First-principles data

C₁₁H₇N₅ (#9) / r2SCAN+rVV10 / hole mass 6° off the c-axis: 1.7 m_0 / hole effective mass mh* at 6° from the (100) normal: 5.0 m_0
inverse perovskite Sr₃GeO (#62), hole trapped by its own lattice distortion / r2SCAN+rVV10 (remark: no self-trapped carrier was found) / self-trapping energy EST: 0.00 eV
MoWSeS₃ (#62) / r²SCAN / net spin moment: 0.00 Bohr magnetons per atom
InPt₃ (#194) / r²SCAN / theoretical electronic band gap Eg with SOC included: 0.00 eV [experiment: InPt3 (Cu3Au type, Pm-3m): band gap = 0 eV (a metal, no gap)]
InCd₂AuSe₄ (#121) / PBEsol / E_f: -0.40 eV per atom
Si(001) with a Rh₂Si overlayer, with segregated B / r2SCAN with HSE06 band edges (remark: this method failed its lab check) / Schottky barrier Φn: 0.65 eV / Schottky barrier Φp: 0.47 eV
SrY2Si3O10 (P-1), electrons / r2SCAN with spin–orbit coupling / thermoelectric power at 600 K and a carrier density of 1e+18 cm⁻³: -495 uV/K / thermoelectric power at 600 K and a carrier density of 1e+19 cm⁻³: -299 uV/K / thermoelectric power at 600 K and a carrier density of 1e+20 cm⁻³: -123 uV/K
Sc4CS (Imma) / r²SCAN / B0: 75 GPa
C₁₂H₄I₄O₂S₄ (#2), at 2 gigapascals / r2SCAN+rVV10 / V/N: 15.1 A^3/atom [experiment: C12H4I4O2S4 (P-1) at ambient pressure: volume = 17.76 Å³/atom (300 K, diffraction)]
wurtzite AlSb, antimony self-interstitial / r2SCAN+rVV10 with HSE06 band edges / trap level Et − Ev (+/0): 0.33 eV / trap depth Ec − Et (+/0): 1.31 eV / trap level Et − Ev (0/−): 0.85 eV / trap depth Ec − Et (0/−): 0.79 eV
perovskite GaYO₃ (#62), substitutional carbon on the oxygen site (4-fold site), 1 in every 24 substituted / SCAN+rVV10 (remark: doubtful: it includes the strain energy of another functional's geometry) / energy of substitution: 8.77 eV
YCaAsSe (#160), at a temperature of 300 K / r2SCAN+rVV10 / lattice heat conductivity: 9.5 W/mK / lattice thermal conductivity κ_pure of isotopically pure material: 9.9 W/mK / lattice thermal conductivity at a grain size of 100 nm: 6.6 W/mK / thermal diffusivity due to phonons: 6.1 mm²/s / CV: 1.56 MJ/(m³ K) / anharmonic phonon line width in % of frequency (heat-capacity-weighted average): 0.60